Simulation summary

When KNp2O6 (P4/mmm) is calculated with r2SCAN, the volume is 16 Å³ per atom.
When hcp Zn (at a pressure of 12 GPa) is calculated with PBEsol, the volume is 13 Å³ per atom. In experiments on Zn (P63/mmc) at ambient pressure, the volume is 15.21 Å³/atom (diffraction).